Calculated properties

Calculations on V3Mn3Si2 [No. 155] with r²SCAN yield an electronic DOS at the Fermi energy of 0.65 per eV per atom.
With r2SCAN+U+rVV10, we obtain for KVAsI6 [No. 149] a TCW of -7.7 K.
With rev-vdW-DF2, we obtain for Ge2ZrF8 [No. 12] (-0.5% [010] uniaxial strain) a calculated E_gap of 4.34 eV.
With r²SCAN, we obtain for Sb-121 Moessbauer spectrometry of RuSb [No. 62] a Sb isomer shift δ (vs. InSb) of 1.80 mm/s, a quadrupole coupling eQV_zz at the Sb site of 5.20 mm/s, an EFG tensor eigenvalue Vzz for Sb of -11.9 ×10²¹ V/m² and an antimony electric field gradient (EFG) asymmetry parameter of 0.81.
Calculations on Rb3Li2UBr9 [P-3m1] with HSE yield a largest sphere-integrated U moment magnitude of 1.94 Bohr magnetons.
With r²SCAN, we obtain for CsRh(SeO4)2 [No. 147] an average Bader volume per Cs atom of 36.8 Å³, an average Bader volume per Rh atom of 11.6 Å³, an average Bader volume per Se atom of 8.6 Å³ and an average Bader volume per O atom of 15.3 Å³.
With r2SCAN+rVV10, we obtain for PbSn3O8 [No. 148] a rigidity modulus of 104 GPa and an E-modulus of 268 GPa.
With r2SCAN+rVV10, we obtain for Ba2PtAs2 [No. 12] an elastic tensor component C11 of 94.1 GPa, an elastic tensor component C12 of 31.1 GPa, an elastic tensor component C13 of 37.7 GPa, an elastic tensor component C22 of 100 GPa, an elastic tensor component C23 of 38.4 GPa and an elastic tensor component C33 of 84.6 GPa.
Calculations on electrons in the conduction band of AgBiMo4O14 [No. 79] with r2SCAN+SOC yield a thermopower at 900 K for a doping level of 1e+18 cm⁻³ of -741 uV/K, a thermopower at 900 K for a doping level of 1e+19 cm⁻³ of -543 uV/K, a thermopower at 900 K for a doping level of 1e+20 cm⁻³ of -344 uV/K and a thermopower at 900 K for a doping level of 1e+21 cm⁻³ of -144 uV/K.
With r²SCAN, we obtain for MgCu2Zn10 [No. 69] an ωp of 6.40 eV, a root mean square (RMS) electron velocity on the Fermi surface of 8.72 ×10⁵ m/s, a figure of merit ρ0λ of 11.3 ×10⁻¹⁶ Ω m², a minimum unscreened plasma frequency of 5.66 eV, a maximum plasma energy ħω_p of 6.78 eV and a product of bulk resistivity and mean free path (ρ0λ) along the optimal axis of 10.2 ×10⁻¹⁶ Ω m².
With r2SCAN+rVV10, we obtain for U2TiSe6 [No. 12] an E_f of -1.35 eV per atom.
Calculations on Rb2Pt3Te4 [Fmmm] with r2SCAN+rVV10 yield an electron effective mass for density of states calculations of 0.85 m₀, an electron effective density of states (Nc) at 300 K of 2e+19 cm^-3, a gap to the next-higher conduction band of 0.83 eV, a mh* of 0.53 m₀, a DOS effective mass m*_DOS (holes) of 0.73 m₀ and a VB effective density of states at 300 K of 1.6e+19 cm^-3.
With r2SCAN+SOC, we obtain for holes in UN2 [Fm-3m] (remark: The undoped crystal's own electrons and holes change the coefficient by 10 μV/K or more up to 10¹⁸ per cm³ at 600 K and up to 10²⁰ at 900 K, and the second set's often at heavier doping and lower temperature too. Those values hang on the gap, and on giving electrons and holes the same relaxation time. r2SCAN usually makes a gap too narrow. HSE06 gives these bands a gap of 1.35 eV) a peak thermoelectric power factor per relaxation time at 300 K of 53 ×10¹⁰ W/(m K² s), a peak thermoelectric power factor per relaxation time at 600 K of 120 ×10¹⁰ W/(m K² s) and a peak thermoelectric power factor per relaxation time at 900 K of 150 ×10¹⁰ W/(m K² s).
Calculations on MgGaAlTe2Se2 [No. 1] with r2SCAN+rVV10 yield a mean atomic volume of 28.5 A^3/atom.
With r²SCAN, we obtain for Sr5(BO3)3Cl [No. 20] a wavenumber ν̃ of the most intense IR line of 1200 cm^-1, an integrated intensity of the strongest infrared absorption band of 2821 km/mol, a total IR intensity of 11497 km/mol and a highest LO frequency of the IR-active modes of 1357 cm^-1.
With r²SCAN, we obtain for Cd2P3Cl [No. 15] an αe of 0.950, a polaronic binding energy of a conduction electron of 18 meV, an e⁻ polaron eff. mass of 0.43 m₀, a hole Fröhlich coupling constant of 1.13, a binding energy of the hole polaron of 21 meV and a m* (hole polaron) of 0.62 m₀.
Calculations on Hf2SnSe6 [No. 164] ((0001) plane strained biaxially by +1.5%) with HSE06+D3 yield a softest optical mode frequency at q = 0 (negative if unstable) of 13.98 cm^-1.
With r2SCAN+rVV10, we obtain for a W(111) (Im-3m)/TiGe2(010) (Fddd) stack a W_sep of 4.14 J/m^2, a closest atomic contact across the interface of 2.50 angstrom and a contact potential difference Φ(W) − Φ(TiGe2) of -0.366 eV.
Calculations on ferroelectric LiNbO3 with HSE yield a second-order elastic constant C33 of 243 GPa, a second-order elastic constant C44 of 55.6 GPa and a second-order elastic constant C66 of 72.2 GPa. When LiNbO3 (R3c) is measured, the C33 is 234.6 GPa (296 K, ultrasonic velocities), the C44 is 59.5 GPa (trigonal ferroelectric, point group 3m, single crystal, 298 K, impedance spectroscopy resonance) and the C66 is 75 GPa (single crystal, from (c11-c12)/2).
Calculations on LaNi3Zn2 [No. 63] with HSE yield a calculated E_gap of 0.00 eV.
Calculations on Zr2FeIn [No. 123] with rMS-RPBEl yield a net spin moment of 0.16 μ_B/atom.
Calculations on AgSbS2 [Pnma] with r²SCAN yield a DOS effective mass m*_DOS (holes) of 4.5 m₀, a VB effective density of states at 300 K of 2.4e+20 cm^-3 and an energy separation ΔE to the next valence band of 0.00 eV.
With r2SCAN+rVV10, we obtain for NaGeI3 [No. 11] an EFG tensor eigenvalue Vzz for Na of -0.153 ×10²¹ V/m², a sodium electric field gradient (EFG) asymmetry parameter of 0.23, a Na quadrupolar coupling constant CQ (absolute value) of 0.386 MHz, a highest ν_NQR(Na) of 0.195 MHz, an EFG tensor eigenvalue Vzz for Ge of -1.09 ×10²¹ V/m² and a germanium electric field gradient (EFG) asymmetry parameter of 0.35.
Calculations on PbCrO(BO3) [No. 62] with r2SCAN+U yield a Cr-site μ_spin magnitude (incl. SOC) of 2.40 Bohr magnetons.
Calculations on UCl3·6H2O [No. 13] with r2SCAN+rVV10 yield a 1s orbital population per H atom (occupied states) of 0.4, a DOS-weighted average of E − E_VBM over occupied H 1s states of -10.57 eV, a 3p orbital population per Cl atom (occupied states) of 5.6 and a DOS-weighted average of E − E_VBM over occupied Cl 3p states of -4.88 eV.
With r²SCAN, we obtain for NiPt6Cu2 [Fmmm] a resistivity–mean free path product along the worst axis of 21.2 ×10⁻¹⁶ Ω m².
Calculations on Bi2NiTiO6 [No. 14] with r2SCAN+U yield an elastic tensor component C44 of 91.7 GPa, an elastic tensor component C55 of 77.5 GPa, an elastic tensor component C66 of 65.7 GPa, an elastic tensor component C15 of -0.6 GPa, an elastic tensor component C25 of -1.2 GPa and an elastic tensor component C35 of 5.2 GPa.
Calculations on HfH2Se [No. 160] with r²SCAN yield an E_f of -0.87 eV per atom.
With r²SCAN, we obtain for BaPdInSn [No. 160] an elastic tensor component C11 of 89.0 GPa, an elastic tensor component C12 of 43.1 GPa, an elastic tensor component C13 of 34.2 GPa, an elastic tensor component C33 of 59.4 GPa, an elastic tensor component C44 of 21.4 GPa and an elastic tensor component C14 of -3.6 GPa.
Calculations on VO(OH)2 [No. 15] (T/K = 300) with r2SCAN+U+rVV10 yield a frequency at 50% cumulative lattice thermal conductivity for 100 nm grains of 133 cm^-1 and a frequency at 90% cumulative lattice thermal conductivity for 100 nm grains of 352 cm^-1.
With GGA-PBEsol, we obtain for Ag2HgGeSe3Te [No. 8] a mean atomic volume of 27.0 A^3/atom.
Calculations on holes in NiPdSi [P-62m] with r2SCAN+SOC (remark: The undoped crystal's own electrons and holes change the coefficient by 10 μV/K or more up to 10²¹ per cm³ at 300 K, up to 10²¹ at 600 K and up to 10²¹ at 900 K, and the second set's often at heavier doping and lower temperature too. Those values hang on the overlap, and on giving electrons and holes the same relaxation time) yield a peak thermoelectric power factor per relaxation time at 300 K of 2.7 ×10¹⁰ W/(m K² s), a peak thermoelectric power factor per relaxation time at 600 K of 9.3 ×10¹⁰ W/(m K² s) and a peak thermoelectric power factor per relaxation time at 900 K of 15 ×10¹⁰ W/(m K² s).